DFT results

Q: What does r²SCAN+rVV10 give for Na2PdSe2 [Cmc21]?
A: The V/N is 22.0 Å3/atom.

Q: What does r2SCAN give for Dy₄S₄Te₃ [C2/m, monoclinic]?
A: The formation energy per atom is -1.99 eV per atom.

Task: estimate the PBEsol result for the molybdenum selenide Mo₃Se₄ [R3̄, rhombohedral].
Answer: V/N 20.7 Å3/atom
In experiments on it, the volume is 21.06 Å³/atom (diffraction).

Q: What does PBEsol give for SrCaW2O8 [I-4]?
A: The Voigt–Reuss–Hill shear modulus is 31.25 GPa, the Young's modulus (Voigt–Reuss–Hill average) is 82.44 GPa, the max. Γ phonon freq. (computed cell) is 910.5 cm-1, the E_mix (ref. CaWO₄ and SrWO₄, both I41/a) is 7.766 meV per atom, the Voigt-Reuss-Hill Poisson ratio ν_VRH is 0.319 and the polycrystalline longitudinal sound velocity is 4.319 km/s.

Q: What does r²SCAN+rVV10 give for BaPbP2S6 [P21]?
A: The calculated density is 4.06 g cm⁻³, the energy relative to competing phases is 5 meV per atom and the energy of cohesion is 4.06 eV per atom.

Q: What does r²SCAN+U give for Ba3La2Ti3O12 [R3] (no spin)?
A: The calculated density is 5.58 g cm⁻³.

Task: estimate the r2SCAN result for the barium thorium palladium phosphide Ba₂Th₃Pd₅P₅ [P3m1, trigonal].
Answer: net magnetization 0.00 μ_B/atom

Q: What does r²SCAN+rVV10 give for LaMnNS [P4/nmm, tetragonal]?
A: The calculated energy band gap is 0.00 eV.

Q: What does PET-MAD-S 1.6 (machine-learned potential) give for intermetallic LaRuGa [P4/nmm, tetragonal]?
A: The formation energy per atom is -0.60 eV per atom.

Task: estimate the HSE06 result for BaCdO₈S₂ [C2/c, monoclinic].
Answer: V/N 15.5 Å3/atom

Q: What does vdW-DF-cx give for magnesium imide (MgNH) [P4/nmm, tetragonal]?
A: The calculated density is 2.02 g cm⁻³.

Q: What does r²SCAN+rVV10 give for Ba₂Hf₂SSe₅ [P2₁/m, monoclinic] (remark: the crystal is unstable)?
A: The reaction energy for release of solid selenium is 1.52 eV per Se atom.

Task: estimate the r2SCAN result for the cobalt iron sulfide Co₃FeS₈ [R3̄, rhombohedral].
Answer: maximum magnetic moment on an individual atom 1.06 μ_B, saturation magnetisation μ_0M_s 0.21 T, unsigned degree of spin polarisation at EF 100 % and energy of the lowest non-ferromagnetic order relative to the ferromagnetic state 72 meV per magnetic atom

Q: What does r²SCAN+rVV10 give for BrClCu₂ [P4̄m2, tetragonal]?
A: The net magnetization is 0.00 μ_B/atom.

Q: What does HSE03 give for the indium aluminum nitride In₂AlN₃ [P3̄m1, trigonal]?
A: The calculated energy band gap is 2.05 eV.

Q: What does r2SCAN give for C₄Si₃Ti [P4̄m2, tetragonal] (+2% biaxial strain parallel to (001))?
A: The V/N is 11.3 Å3/atom.

Task: estimate the r2SCAN result for AsEuFZn [P4/nmm, tetragonal].
Answer: formation energy per atom -2.06 eV per atom

Task: estimate the r2SCAN result for Mn6OsGe [Fm-3m].
Answer: formation energy per atom -0.07 eV per atom

Task: estimate the r2SCAN result for intermetallic CsAu₃ [I4₁22, tetragonal] (element: Au).
Answer: mean screening shift of the Au 4f7/2 core level 0.30 eV

Q: What does HSE06, of the electrons alone, at long wavelengths give for C₂Li₃N₃O [P3m1, trigonal]?
A: The birefringence is 0.307 and the refraction index is 1.561.

Q: What does r2SCAN give for the titanium molybdenum arsenide TiMoAs₂ [P2₁/m, monoclinic]?
A: The formation energy per atom is -0.65 eV per atom.

Q: What does r2SCAN give for the lithium calcium germanide Li₂CaGe [P6₃/mmc, hexagonal]?
A: The calculated density is 2.55 g cm⁻³, the energy of cohesion is 2.64 eV per atom and the N(EF) is 0.26 per eV per atom.

Task: estimate the HSE06 result for intermetallic SrCuBi [P6₃/mmc, hexagonal].
Answer: net magnetization 0.00 μ_B/atom

Task: estimate the r2SCAN result for intermetallic TiMoCo₆ [P6̄m2, hexagonal].
Answer: formation energy per atom 0.01 eV per atom